formula & symmetry & system & measured & theory & remark & result \\
\hline
La2Pt & I4/mcm, No. 140 & without spin polarization & - & DFT (r2SCAN) & - & elastic shear modulus 12.5 GPa; Young's modulus 35.1 GPa \\
Rb2FeO2 & I4/mmm, No. 139 & - & - & DFT (r2SCAN) & the magnetic order is undecided & largest site-resolved magnetic moment 2.95 Bohr magnetons; saturation magnetization 0.00 T; magnitude of the spin polarization at the Fermi level 0.0 %; magnetic energy difference ΔE = E_other − EFM (lowest-energy other order) -4 meV per magnetic atom \\
niobium nitride (NbN) & Fm-3m, No. 225 & - & - & DFT (r2SCAN) & - & flat-surface solar absorptance 10 %; daylight transmittance at a film thickness of 200 nm 0.0 % \\
B20 cobalt monosilicide & - & - & - & hybrid DFT (HSE06) & - & calculated band-gap energy 0.00 eV \\
Cs3KI4 & Pm-3m & - & - & DFT-PBEsol & - & ρ 3.676 g/cm3; average nearest-neighbor distance 3.765 Å; unit cell dimension a 7.531 Å; average distance from K to its 6 nearest neighbors 3.765 Å; average distance from Cs to its 6 nearest neighbors 3.765 Å \\
MgTe–ZnTe alloy (10% ZnTe) doped with N to 10^15.6 cm⁻³ and grown at 300 °C, anion share 0.7 and a hydrogen partial pressure of 10^0 bar & - & - & - & VASP (PBEsol) & - & log₁₀ of the hole density in cm⁻³ 12.92; dopant supersaturation 0.136 eV \\
KNi2Te2 & I4/mmm, No. 139 & - & - & DFT (r2SCAN) & - & mean imaginary relative permittivity ε″ due to interband transitions in the 800–2500 nm range 9.2; average C_abs/V of a small sphere in water (λ = 700–1350 nm) 8.7 μm² per μm³; average C_abs/V of a small sphere in water (λ = 400–700 nm) 16.9 μm² per μm³ \\
CuBe2O2F & R-3m, No. 166 & - & - & DFT (r2SCAN) & - & ρ 4.37 g/cm3; decomposition energy (negative if stable) 24 meV/atom; cohesive energy per atom 5.48 eV per atom \\
Ra2BaUO6 & P1 & - & - & DFT-PBEsol & - & total magnetic moment per atom 0.00 μ_B/atom \\
gold (Au) & - & at 1.5 gigapascals & Au (Fm-3m) at ambient pressure: shear modulus 28.5 GPa (polycrystal, hard drawn), Young's modulus 79 GPa; Au (fcc, Fm-3m) at ambient pressure: C11 186 GPa (single crystal, 298 K), C12 157 GPa (single crystal, 298 K) & DFT-PBEsol & - & N(E) within ~0.2 eV of EF 0.282 states/eV per atom; Fermi velocity averaged over the Fermi surface 13.43 10⁵ m/s; Hill-averaged shear modulus GH 26.16 GPa; aggregate Young's modulus Y (VRH) 74.96 GPa; C11 204.3 GPa; C12 175.7 GPa \\
copper (Cu) & - & under uniaxial strain of +3% in the [111] direction & unstrained Cu (Fm-3m): volume 11.58 Å³/atom (diffraction) & DFT-PBE & - & volume 12.0 A^3/atom \\
bulk Janus 3R-MoSSe & - & biaxial ε∥ = -2%, (0001) plane & MoSSe (P3m1): band gap 1.96 eV (film, 1 layer, 13 K, scanning tunnelling spectroscopy) & HSE06@PBE & - & calculated band-gap energy 1.19 eV \\
ThGeWO7 & R3m & - & - & DFT (r2SCAN) & - & total magnetic moment per atom 0.00 μ_B/atom \\
Au2InPb3 & P-4m2, No. 115 & - & - & linear response in PBEsol & - & total EPC strength 0.72 \\
TiCuAl & P3m1, No. 156 & - & - & PET-OMAD-S (machine-learned potential) & - & Hill-averaged shear modulus GH 32.72 GPa; aggregate Young's modulus Y (VRH) 89.38 GPa; C11 167.9 GPa; C12 82.39 GPa; C13 70.20 GPa; C33 221.1 GPa \\
Hf3ZrSe8 & P2/m & sheet, 2 layers & - & hybrid DFT (HSE06) & - & surface electron affinity 4.91 eV \\
RbLi3I4 & Pm-3m & - & - & PET-OMAD-S (machine-learned potential) & - & Hill-averaged shear modulus GH 8.88 GPa; aggregate Young's modulus Y (VRH) 22.84 GPa; highest phonon frequency at q = 0 for the cell used in the calculation 161.2 cm^-1; Poisson's ratio from the Hill-averaged bulk and shear moduli 0.286; longitudinal wave speed cL in a polycrystal 2.811 km/s; transverse acoustic velocity vT in polycrystalline form 1.539 km/s \\
K2H7F9 & P1 & - & - & hybrid DFT (HSE06) & - & calculated Eg^dir 9.41 eV \\
arsenic (As) & Cmce, No. 64 & - & density 5.577 g/cm³ (arsenolamprite, calculated from X-ray cell); As (R-3m): cohesive energy 69 kcal/mol (heat of sublimation) & DFT-PBE & - & ρ 5.01 g/cm3; decomposition energy (negative if stable) 16 meV/atom; cohesive energy per atom 2.95 eV per atom; total density of states (TDOS) at EF 0.01 per eV per atom \\
L21 HfAu2In & - & - & volume 17.28 Å³/atom (diffraction) & DFT (LDA) & - & volume 18.3 A^3/atom \\
Ca2CoFeO6 & P-1, No. 2 & - & - & r2SCAN+U & - & ρ 4.54 g/cm3; decomposition energy (negative if stable) 54 meV/atom; total density of states (TDOS) at EF 0.04 per eV per atom \\
Rb5Pb2Cr4O8 & Cm & - & - & r2SCAN+rVV10 & - & ρ 4.43 g/cm3; decomposition energy (negative if stable) 76 meV/atom; cohesive energy per atom 4.31 eV per atom; total density of states (TDOS) at EF 0.23 per eV per atom \\
KH4ClF4 & C2 & gap: G0W0, wavelength: 157, thickness: 500 & - & r2SCAN+rVV10 with independent particles and G0W0's gap, at 157 nm & - & index of refraction at λ = 157 nm (if hν is below the direct bandgap) 1.48; birefringence at 157 nm (if below the direct band gap) 0.105 \\
Fe3Co4As & Im-3m, No. 229 & - & - & DFT (r2SCAN) & - & enthalpy of formation -0.14 eV per atom \\
Ba3Ru2CoO9 & P-3m1, No. 164 & - & - & PBE+U & - & highest spin moment of any atom 2.750 Bohr magnetons \\
Co2FeGa & Fm-3m, No. 225 & - & - & DFT (r2SCAN) & - & ρ 8.86 g/cm3; decomposition energy (negative if stable) -14 meV/atom; cohesive energy per atom 4.49 eV per atom; total density of states (TDOS) at EF 0.34 per eV per atom \\
Sr3AsN & Pm-3m & - & - & PBEsol, harmonic & - & softest optical mode frequency at q = 0 in GGA-PBEsol (negative if unstable) 56 cm^-1; ω_max(Γ) (PBEsol, no NAC) 264 cm^-1; PBEsol-calculated frequency of the lowest-lying cell-doubling phonon (negative for an unstable mode) -48 cm^-1; most negative phonon frequency (PBEsol, 0 if no imaginary modes) -48 cm^-1; ω_max (PBEsol phonons) 439 cm^-1 \\
TlSiI3 & R3c, No. 161 & - & - & DFT (r2SCAN) & - & volume 42.1 A^3/atom \\
LuRuC & P4_2/mmc, No. 131 & - & - & r2SCAN+rVV10 & the magnetic order is undecided & total magnetic moment per atom 0.05 μ_B/atom \\
Sn2BiNbO6 & P4/mmm, No. 123 & - & - & vdW-DF-C09 & - & calculated band-gap energy 0.00 eV \\
SnSi5 & I-4m2 & - & - & SCAN & - & effective mass of electrons 0.29 m_e \\
MgNi2RuB2 & P6222 & no spin & - & DFT (r2SCAN) & - & elastic shear modulus 66.7 GPa; Young's modulus 181 GPa \\